Crystal & Symmetry & Case & Method & Remark & Result & lab value \\
\hline
CuAsF$_{5}$ & C2/c, monoclinic & sulfur substitutional on fluorine (S$_{\mathrm{F}}$) (next to 1 As), 1 out of 20 & r²SCAN+D3(BJ) & not the ground state & maximum local spin moment 0.790 μ_B & - \\
elpasolite cesium sodium iron chloride & - & - & r²SCAN+rVV10 & - & maximum local spin moment 4.072 μ_B & ordered moment 3.4 μB (for Fe, 1.5 K, neutron powder diffraction) \\
Na$_{2}$CrF$_{6}$ & P$\bar{3}$, trigonal & - & DFT-r2SCAN & - & maximum local spin moment 1.970 μ_B & - \\
NaCrHfTe$_{4}$ & Cm, monoclinic & (001)-layered antiferromagnetic order & DFT-HSE06 & - & maximum local spin moment 3.452 μ_B & - \\
C$_{6}$H$_{23}$N$_{3}$NiO$_{7}$S & P$\bar{1}$, triclinic & - & B3LYP & - & maximum local spin moment 1.674 μ_B & - \\
Cs$_{2}$CuMnCl$_{6}$ & I4/mmm, tetragonal & neutral chlorine vacancy (V$_{\mathrm{Cl}}$) (next to 1 Mn), 30-atom simulation cell & DFT-r2SCAN & - & maximum local spin moment 4.372 μ_B & - \\
FeNb2O6 & P42/mnm & - & DFT-PBEsol & - & maximum local spin moment 3.496 μ_B & FeNb2O6 (Pbcn): ordered moment 3.87 μB (for Fe, 4.2 K) \\
ilmenite-type nickel(II) titanate & - & - & WC & not the ground state & maximum local spin moment 1.506 μ_B & ordered moment 2.2 μB (trigonal, for Ni, 4.2 K) \\
ScMn3S4 & R-3m & - & DFT-HSE06 & - & maximum local spin moment 4.352 μ_B & - \\
Ag2CrO2 & P-3m1 & spins up-up-down & HSE12s & - & maximum local spin moment 2.847 μ_B & - \\
FePd2O6 & P-31m & sheet, 3 layers & DFT-r2SCAN & - & maximum local spin moment 3.454 μ_B & - \\
BaLa$_{2}$MnS$_{5}$ & I4/mcm, tetragonal & ferromagnetic & PBE0 & - & maximum local spin moment 4.335 μ_B & BaLa2MnS5 (I4/mcm): ordered moment 4.21 μB (for Mn, at 7 K, by neutron diffraction, on a powder) \\
IrCo$_{5}$Ni$_{4}$ & P3m1, trigonal & palladium substitutional on nickel (Pd$_{\mathrm{Ni}}$) (site 2 of 4), 25% Pd substitution & DFT-PBEsol & - & maximum local spin moment 1.754 μ_B & - \\
europium oxybromide (EuOBr) & P4/nmm, tetragonal & +1.6% strain applied along the [001] axis & HSE06+D3(BJ) & - & maximum local spin moment 5.913 μ_B & - \\
AgFeS2 & I-4 & - & DFT (LDA) & - & maximum local spin moment 3.144 μ_B & - \\
VZrPtS$_{6}$ & P3m1, trigonal & - & HSEsol & - & maximum local spin moment 1.287 μ_B & - \\
RuCoCu & P-3m1 & (10-10) surface, 6.7 Å film & DFT-HSE06 & - & maximum local spin moment 2.273 μ_B & - \\
Na3PuO4 & Fmmm & +1.2% biaxial strain in the (001) plane & SOGGA & - & maximum local spin moment 3.302 μ_B & - \\
nickel tantalate (NiTa$_{2}$O$_{6}$) & P4$_{2}$/mnm, tetragonal & - & MGGAC & - & maximum local spin moment 1.723 μ_B & ordered moment 1.6 μB (for Ni, 1.5 K, neutron powder diffraction) \\
H4Pb2CuO4I2 & P4mm & - & PBEsol+U & - & maximum local spin moment 0.692 μ_B & - \\
TiPt2Se3Te3 & P3m1 & I substituting for Te (site 1 of 3), 1 in 12 & HSE06+D3(BJ) & doubtful & maximum local spin moment 0.529 μ_B & - \\
cesium hexafluoroosmate(V) (CsOsF$_{6}$) & R$\bar{3}$, rhombohedral & -1.5% strain applied along the [1$\bar{1}$00] axis & DFT-HSE06 & - & maximum local spin moment 1.728 μ_B; strain energy E$_{s}$ 0.241 meV per atom; longitudinal stress in uniaxial tension (+) or compression (−) -0.244 GPa & - \\
USn$_{3}$ & P4/mmm, tetragonal & +4.5% biaxial strain parallel to (110) & DFT-HSE06 & doubtful: the result may have an error that comes from the set-up or the analysis & maximum local spin moment 2.565 μ_B & - \\
InAlN2 & Pmn21 & neutral N vacancy (site 2 of 4), 32-atom cell & r²SCAN+D4 & - & maximum local spin moment 0.065 μ_B & - \\